Calculated properties

According to revPBE+D3, AlTi2N MAX phase has a longitudinal wave velocity v_l of 8.87 km s⁻¹, a transverse acoustic velocity of 5.49 km s⁻¹ and a Debye temperature (Θ_D) of 775 K. As measured, it has a longitudinal speed of sound of 8.553 km/s (polycrystal, resonant ultrasound spectroscopy), a transverse speed of sound of 5.328 km/s (polycrystal, resonant ultrasound spectroscopy) and a Debye temperature of 740 K (211 MAX phase, from elastic constants).